DFT results

With self-consistent phonons (a learned potential corrected by r2SCAN, on DFT's structure as the potential relaxed it when warm), we obtain for sodium fluoroborate (NaBF$_4$) [#121] (temperature: 300) a F$_{vib}$(300 K, SCPH, r2SCAN-corrected MLIP) of 42.2 meV atom⁻¹, a vibrational entropy at 300 K by SCPH in a potential corrected to r2SCAN of 133.8 J/(mol K) and a lowest temperature of dynamical stability from SCPH with an r2SCAN-corrected MLIP of 0.0 K. As measured, NaBF4 (orthorhombic, Cmcm) has a standard entropy of 145.3 J/(mol K) (298 K).

With PET-OMAD-S (machine-learned potential), we obtain for WMo [P4/nmm] an entropy (298.15 K) of 62.38 J/(mol K).

Calculations on the potassium molybdenum telluride KMo$_3$Te$_3$ [#176] with PBEsol, harmonic yield a ratio of upper to lower edge frequency of the lowest phonon band gap (PBEsol, 1 if no gap) of 1.05, a ZPE (PBEsol) of 27.6 meV atom⁻¹ and a vibrational contribution to the entropy at T = 298 K from DFT-PBEsol of 261.1 J/(mol K).

With PET-OMAD-S (machine-learned potential), we obtain for the strontium phosphide SrP [#189] a frequency of the lowest Γ-point optical mode (negative values denote imaginary frequencies) of 97.79 cm-1, an isotropically averaged linear thermal expansion coefficient (TEC) at room temperature of 13.38 ppm/°C, a Grüneisen parameter at room temperature of 1.330, a molar heat capacity at constant pressure and 300 K of 47.52 J/(mol K) and an entropy (298.15 K) of 67.50 J/(mol K).

With PET-OMAD-S (machine-learned potential), we obtain for w-BN [P63mc] a frequency of the lowest Γ-point optical mode (negative values denote imaginary frequencies) of 446.4 cm-1, an isotropically averaged linear thermal expansion coefficient (TEC) at room temperature of 1.853 ppm/°C, a linear thermal expansion coefficient perpendicular to the c axis at room temperature of 1.589 ppm/°C, a CTE ∥ c at room temperature of 2.379 ppm/°C, a Grüneisen parameter at room temperature of 0.843 and a molar heat capacity at constant pressure and 300 K of 17.064 J/(mol K). When it is measured, the linear thermal expansion coefficient is 2.7 10⁻⁶/K (wurtzite, 296 K), the linear thermal expansion coefficient is 2.3 10⁻⁶/K (wurtzite, in the basal plane, 300 K), the linear thermal expansion coefficient is 2.7 10⁻⁶/K (wurtzite, along c, 300 K) and the heat capacity is 16.51 J/(mol K) (w-BN (wurtzite), 300 K).

With a learned potential, harmonic, at constant volume, on a structure that the potential relaxed and DFT didn't, we obtain for PbMn$_2$O$_3$(CO$_3$) [#1] a harmonic phonon heat capacity at 298 K calculated with a machine-learned potential of 177 J/(mol K).

Calculations on Ga$_2$InAs$_2$Sb [#119] with PET-OMAD-S (machine-learned potential) yield a frequency of the lowest Γ-point optical mode (negative values denote imaginary frequencies) of 54.90 cm-1, an isotropically averaged linear thermal expansion coefficient (TEC) at room temperature of 6.602 ppm/°C, a Grüneisen parameter at room temperature of 0.722, a molar heat capacity at constant pressure and 300 K of 142.80 J/(mol K) and an entropy (298.15 K) of 226.02 J/(mol K).

With r2SCAN with the coupling to phonons, we obtain for SrSnP [P4/nmm] an electronic heat capacity coefficient γ$_{el}$ (r2SCAN functional) of 3.24 mJ/(mol K²). Experimentally, it has a Sommerfeld coefficient of 2.769 mJ/(mol K²) (by heat capacity, on a single crystal).

With PET-OMAD-S (machine-learned potential), we obtain for B$_2$AsN [#115] an isotropically averaged linear thermal expansion coefficient (TEC) at room temperature of 5.845 ppm/°C, a Grüneisen parameter at room temperature of 1.277, a molar heat capacity at constant pressure and 300 K of 61.80 J/(mol K) and an entropy (298.15 K) of 47.64 J/(mol K).

Calculations on Ca2PbIrO6 [P21] with a learned potential, harmonic, on a structure that the potential relaxed and DFT didn't yield an edge ratio ν$_{high}$/ν$_{low}$ of the lowest-lying vibrational band gap predicted by an ML potential (1 for a gapless spectrum) of 1.16, a zero-point energy from a machine-learned potential of 57.2 meV atom⁻¹ and a MLIP vibrational entropy S$_{vib}$ at 298 K of 234 J/(mol K).

Calculations on the rubidium palladium oxide Rb$_2$PdO$_2$ [#71] with a learned potential, harmonic, on a structure that the potential relaxed and DFT didn't yield an edge ratio ν$_{high}$/ν$_{low}$ of the lowest-lying vibrational band gap predicted by an ML potential (1 for a gapless spectrum) of 1.34, a zero-point energy from a machine-learned potential of 42.7 meV atom⁻¹ and a MLIP vibrational entropy S$_{vib}$ at 298 K of 153.5 J/(mol K).

Calculations on the magnesium nickel hydride MgNi$_2$H$_5$ [#65] with PBEsol, harmonic yield a ratio of upper to lower edge frequency of the lowest phonon band gap (PBEsol, 1 if no gap) of 1.1, a ZPE (PBEsol) of 126.8 meV atom⁻¹, a vibrational contribution to the entropy at T = 298 K from DFT-PBEsol of 106.4 J/(mol K) and a harmonic C$_v$(298 K) from PBEsol of 110.4 J/(mol K).

With PBEsol, quasi-harmonic to first order, at constant pressure, with the electrons' part, if any, we obtain for the Rh-Pt-Al compound Rh$_4$Pt$_2$Al$_7$ [#166] an isobaric heat capacity C$_p$ at room temperature (PBEsol) of 298 J/(mol K).

Calculations on Li$_9$Zn$_2$P$_2$F$_7$ [#6] with r2SCAN, harmonic yield a DFT (r2SCAN) vibrational entropy at T = 298 K of 398 J/(mol K), a r2SCAN frequency of the softest cell-doubling mode (imaginary shown as negative) of 13 cm-1, a max. phonon frequency at q = 0 (r2SCAN, without NAC) of 646 cm-1, a phonon DOS centroid (r2SCAN) of 306 cm-1, a zero-point energy (ZPE) calculated with r2SCAN of 56.9 meV atom⁻¹ and a softest unstable phonon frequency calculated with the r2SCAN functional (negative, or 0 if there is none) of 0 cm-1.

Calculations on potassium arsenide (K$_3$As) [#194] with DFT (PBEsol) yield a frequency of the lowest Γ-point optical mode (negative values denote imaginary frequencies) of 47.24 cm-1, an isotropically averaged linear thermal expansion coefficient (TEC) at room temperature of 35.16 ppm/°C, a linear thermal expansion coefficient perpendicular to the c axis at room temperature of 36.80 ppm/°C, a CTE ∥ c at room temperature of 31.86 ppm/°C, a Grüneisen parameter at room temperature of 1.343 and a molar heat capacity at constant pressure and 300 K of 102.16 J/(mol K).

Calculations on the zirconium lead phosphide Zr$_5$Pb$_3$P [#193] with a learned potential, quasi-harmonic to first order, at constant pressure, on a structure that the potential relaxed and DFT didn't yield a constant-pressure heat capacity at room temperature from a machine-learning potential of 215.1 J/(mol K).

Calculations on Mn$_5$O$_8$(OH)$_2$ [#8] with PET-OMat, quasi-harmonic to first order, at constant pressure (on a structure that the potential relaxed and DFT didn't) yield a constant-pressure heat capacity at room temperature from a machine-learning potential of 284 J/(mol K).

Calculations on the Li-Mg-Pd-Al compound LiMgPdAl [#216] with PBEsol, harmonic, at constant volume yield a harmonic C$_v$(298 K) from PBEsol of 88.4 J/(mol K).

With DFT (PBEsol), we obtain for fluorite calcium fluoride (CaF2) a frequency of the lowest Γ-point optical mode (negative values denote imaginary frequencies) of 254.1 cm-1, an isotropically averaged linear thermal expansion coefficient (TEC) at room temperature of 18.48 ppm/°C, a Grüneisen parameter at room temperature of 1.786, a molar heat capacity at constant pressure and 300 K of 67.59 J/(mol K) and an entropy (298.15 K) of 69.15 J/(mol K). When it is measured, the linear thermal expansion coefficient is 18.85 10⁻⁶/K (at 273 K), the Grüneisen parameter is 1.723 (fluorite, 273.15 K), the heat capacity is 66.6 J/(mol K) (Kodak Irtran 3) and the standard entropy is 68.5 J/(mol K) (298 K).

With PET-MAD, harmonic, on a structure that the potential relaxed and DFT didn't, we obtain for ThBiPo [#129] an edge ratio ν$_{high}$/ν$_{low}$ of the lowest-lying vibrational band gap predicted by an ML potential (1 for a gapless spectrum) of 1, a zero-point energy from a machine-learned potential of 15.4 meV atom⁻¹ and a MLIP vibrational entropy S$_{vib}$ at 298 K of 147.9 J/(mol K).

Calculations on RbGd$_3$O$_4$F$_2$ [#11] with a learned potential, harmonic, on a structure that the potential relaxed and DFT didn't yield an edge ratio ν$_{high}$/ν$_{low}$ of the lowest-lying vibrational band gap predicted by an ML potential (1 for a gapless spectrum) of 1.06, a zero-point energy from a machine-learned potential of 47.1 meV atom⁻¹ and a MLIP vibrational entropy S$_{vib}$ at 298 K of 273 J/(mol K).

Calculations on epsilon-TiH2 [I4/mmm] with DFT (PBEsol) yield a frequency of the lowest Γ-point optical mode (negative values denote imaginary frequencies) of 1144 cm-1, an isotropically averaged linear thermal expansion coefficient (TEC) at room temperature of 5.388 ppm/°C, a Grüneisen parameter at room temperature of 1.097, a molar heat capacity at constant pressure and 300 K of 27.756 J/(mol K) and an entropy (298.15 K) of 27.021 J/(mol K). As measured, it has a heat capacity of 30.3 J/(mol K) (298.15 K) and a standard entropy of 29.7 J/(mol K) (298.15 K). As measured, TiH2 (Fm-3m) has a linear thermal expansion coefficient of 12.53 10⁻⁶/K (powder, 303 to 673 K, in-situ EXAFS).

Calculations on lithium zirconium nitride (Li$_2$ZrN$_2$) [#164] with r2SCAN, harmonic yield an upper bound over lower bound of the lowest forbidden phonon frequency range (DFT-r2SCAN, 1 if there is none) of 1, a zero-point energy (ZPE) calculated with r2SCAN of 77.4 meV atom⁻¹ and a DFT (r2SCAN) vibrational entropy at T = 298 K of 71.0 J/(mol K).

Calculations on CdZnSSe [#156] with PET-OMAD-S (machine-learned potential) yield an entropy (298.15 K) of 148.60 J/(mol K).

With PBEsol, harmonic, at constant volume, we obtain for the strontium tin arsenide SrSnAs$_2$ [#140] a harmonic C$_v$(298 K) from PBEsol of 96.4 J/(mol K).

Calculations on fcc calcium (Ca) with DFT-LDA yield an isotropically averaged linear thermal expansion coefficient (TEC) at room temperature of 18.95 ppm/°C, a Grüneisen parameter at room temperature of 0.986, a molar heat capacity at constant pressure and 300 K of 25.49 J/(mol K) and an entropy (298.15 K) of 41.45 J/(mol K). In the lab, it shows a linear thermal expansion coefficient of 22.3 10⁻⁶/K (273 to 673 K), a Grüneisen parameter of 1.1, a heat capacity of 26 J/(mol K) (298 K) and a standard entropy of 41.42 J/(mol K) (α, 298.15 K).

Calculations on zinc-blende ZnS [#216] (pressure: 10 GPa) with PET-OMAD-S (machine-learned potential) yield an isotropically averaged linear thermal expansion coefficient (TEC) at room temperature of 1.496 ppm/°C, a Grüneisen parameter at room temperature of 0.259, a molar heat capacity at constant pressure and 300 K of 43.54 J/(mol K) and an entropy (298.15 K) of 56.44 J/(mol K). Experimentally, ZnS (sphalerite, F-43m) at ambient pressure has a heat capacity of 46 J/(mol K) and a standard entropy of 57.7 J/(mol K) (298.15 K). Experimentally, ZnS (zincblende, F-43m) at ambient pressure has a linear thermal expansion coefficient of 6.5 10⁻⁶/K (298 K) and a Grüneisen parameter of -0.14 (low-temperature limit, from thermal expansion).

Calculations on the iridium bismuth arsenide IrBiAs [#14] with a learned potential, harmonic, on a structure that the potential relaxed and DFT didn't yield an edge ratio ν$_{high}$/ν$_{low}$ of the lowest-lying vibrational band gap predicted by an ML potential (1 for a gapless spectrum) of 1.07, a zero-point energy from a machine-learned potential of 29.3 meV atom⁻¹ and a MLIP vibrational entropy S$_{vib}$ at 298 K of 104.4 J/(mol K).

Calculations on CaAlAcO4 [I4mm] with PBEsol, quasi-harmonic to first order, at constant pressure yield an isobaric heat capacity C$_p$ at room temperature (PBEsol) of 142.1 J/(mol K).

With DFT (PBE), we obtain for body-centered cubic vanadium (V) an isotropically averaged linear thermal expansion coefficient (TEC) at room temperature of 8.692 ppm/°C, a Grüneisen parameter at room temperature of 1.595, a molar heat capacity at constant pressure and 300 K of 24.79 J/(mol K) and an entropy (298.15 K) of 30.78 J/(mol K). In experiments on V (Im-3m), the linear thermal expansion coefficient is 7.8 10⁻⁶/K (295 K), the Grüneisen parameter is 1.29, the heat capacity is 24.89 J/(mol K) (bcc, 298.15 K) and the standard entropy is 28.91 J/(mol K) (bcc, 298.15 K).

With DFT (PBEsol), we obtain for the La-In compound LaIn$_3$ [#221] a frequency of the lowest Γ-point optical mode (negative values denote imaginary frequencies) of 74.26 cm-1, an isotropically averaged linear thermal expansion coefficient (TEC) at room temperature of 16.86 ppm/°C, a Grüneisen parameter at room temperature of 1.879, a molar heat capacity at constant pressure and 300 K of 102.16 J/(mol K) and an entropy (298.15 K) of 187.24 J/(mol K).

With PBEsol+DMFT at 600 K with a fixed double counting, we obtain for Ti$_6$AlGeH$_2$ [#225] (double counting: fixed, kelvin: 600) a share of the density of states projected onto magnetic ions at the poorer gap edge in dynamical mean-field theory (0 if there is no gap or a wide band sets it) of 0.0 % and an electronic heat capacity coefficient by DMFT of 42 mJ/(mol K²).